r2SCAN run on Cu8In6Sn6Bi3Sb (Pm) finished: V/N = 22.5 Å³ per atom
MACE-MPA-0+D3(BJ) (machine-learned potential) run on In2Se5 (Cc) finished: V/N = 27.9 Å³ per atom
r2SCAN run on CaGaP (Cmcm) finished: V/N = 22.0 Å³ per atom
PBEsol run on ZrMo5 (Cmmm) finished: V/N = 16.1 Å³ per atom
HSE06+D3(BJ) run on ZrTiTe6 (P-1) finished: V/N = 25.9 Å³ per atom
r2SCAN run on La7Pt5Ag (Cmcm) finished: V/N = 29.3 Å³ per atom
r2SCAN+U run on TiTa2O6 (P4_2/mnm) finished: V/N = 11.8 Å³ per atom
r2SCAN+rVV10 run on SbSBr (C2/m), at 4 GPa finished: V/N = 24.1 Å³ per atom; vs experimental value: SbSBr (Pnma) at ambient pressure: volume 26.18 Å³/atom (diffraction)
r2SCAN+rVV10 run on PtIrBr7 (C2/m) finished: V/N = 26.9 Å³ per atom
HSE06 run on Mn2SnS4 (Cmmm) finished: V/N = 20.4 Å³ per atom
PET-OMat-S (machine-learned potential) run on MnGaP2O8 (C2) finished: V/N = 14.9 Å³ per atom
r2SCAN run on HfMoB2 (Amm2) finished: V/N = 11.4 Å³ per atom
PBEsol run on In2ZnN (Cmcm), -1.5% uniaxial strain along [100] finished: V/N = 16.5 Å³ per atom
r2SCAN run on CuMgScSe3 (P2_1/m) finished: V/N = 20.4 Å³ per atom
PET-OMat-S+D3(BJ) (machine-learned potential) run on C12H10Cl2HgN2O4 (P-1), at 0.5 GPa finished: V/N = 10.9 Å³ per atom; vs experimental value: C12H10Cl2HgN2O4 (P-1) at ambient pressure: volume 11.63 Å³/atom (298 K, diffraction)
r2SCAN run on LiAl3SiAs2 (P3m1) finished: V/N = 20.5 Å³ per atom
r2SCAN+rVV10 run on PbSnS2 (P2_1/m) finished: V/N = 25.3 Å³ per atom
r2SCAN+rVV10 run on PbInS2Cl (P2_1/m) finished: V/N = 26.8 Å³ per atom
r2SCAN+rVV10 run on C15H18N2O3 (P2_1) finished: V/N = 8.9 Å³ per atom
LDA run on BaAuGa3 (I4mm) finished: V/N = 21.3 Å³ per atom
r2SCAN run on BaCdP2O7 (P-1) finished: V/N = 13.6 Å³ per atom; vs experimental value: volume 13.45 Å³/atom (diffraction)
HSE06 run on GaBP2 (P3m1) finished: V/N = 15.7 Å³ per atom
r2SCAN run on TlFeH6 (R-3) (remark: not the ground state) finished: V/N = 9.6 Å³ per atom
r2SCAN run on A15 W finished: V/N = 16.2 Å³ per atom; vs experimental value: volume 16.42 Å³/atom (diffraction)